First-principles data

## B1 sodium bromide, -1% strain applied along the [001] axis
r²SCAN results
volume: 26 Å³/atom
experiment: unstrained NaBr (Fm-3m): volume = 26.64 Å³/atom (diffraction)

## Mg2ScAlO5 (magnesium scandium aluminum oxide) in R3m
r²SCAN results
net moment: 0.0 μB/atom

## LaFeTeO6 in P-31c
r2SCAN+U results
density: 5.67 g/cm³
energy above competing phases: -24 meV/atom

## CsHf2TiTe2 (cesium hafnium titanium telluride) in P4/mmm
r2SCAN+rVV10 results
density: 8.39 g/cm³
cohesive energy: 4.73 eV/atom
states at Fermi level: 0.52 per eV per atom

## Li8Ca3MgF16 (lithium calcium magnesium fluoride) in I4/mmm
r2SCAN, harmonic results
lowest optical phonon at Γ (negative if imaginary) by r2SCAN: 31 cm⁻¹
highest phonon at Γ without the LO shift by r2SCAN: 633 cm⁻¹
lowest phonon among the waves that double the cell (negative if imaginary) by r2SCAN: 18 cm⁻¹
most imaginary phonon (negative, or 0 if there is none) by r2SCAN: 0 cm⁻¹
top of the phonon spectrum by r2SCAN: 658 cm⁻¹
mean phonon frequency by r2SCAN: 307 cm⁻¹

## La-Mg-Ni compound LaMg2Ni in Cmcm
r²SCAN results
density: 4.58 g/cm³
energy above competing phases: -14 meV/atom
cohesive energy: 3.21 eV/atom
states at Fermi level: 0.61 per eV per atom

## InAl2N3 in P3m1, -4.5% biaxial strain in the (0001) plane, other dimensions held
WC results
calculated smallest direct gap: 1.069 eV

## Li2RhAu in Pmm2, no spin
r²SCAN results
density: 9.25 g/cm³
cohesive energy: 3.28 eV/atom
states at Fermi level: 0.446 per eV per atom

## SrPbZr2O6 in I-42m, +3% biaxial strain in the (001) plane
MACE-MPA-0 (machine-learned potential) results
lowest optical phonon at the zone centre (negative if imaginary): -111.8 cm⁻¹

## zinc-blende AlP in F-43m, +3.6% shear strain between [110] and [001]
GFN1-xTB (tight binding) results
energy relative to the unstrained cell: 4.228 meV/atom
shear stress: 1.768 GPa

## Ti2YN (titanium yttrium nitride) in P6_3/mmc
LDA results
calculated band gap: 0.0 eV

## mercuric bromoiodide in Pmn2_1
r2SCAN+rVV10 results
volume: 36 Å³/atom

## W-Ta compound W3Ta in P4_2/mmc, lattice parameters set to W3Mo values
r²SCAN results
density of states within about 0.2 eV of the Fermi level: 0.585 states/eV per atom

## TaTi2C3 (tantalum titanium carbide) in P-3m1
PBEsol results
volume: 10 Å³/atom

## TlCuHfSe3 (thallium copper hafnium selenide) in Cmcm
r2SCAN+rVV10 results
density: 8.15 g/cm³
energy above competing phases: -16 meV/atom
cohesive energy: 4.54 eV/atom

## strontium monosulfide in Fm-3m, lattice parameters set to CaS values
LAK results
hole mass (harmonic mean over directions): 0.518 m_e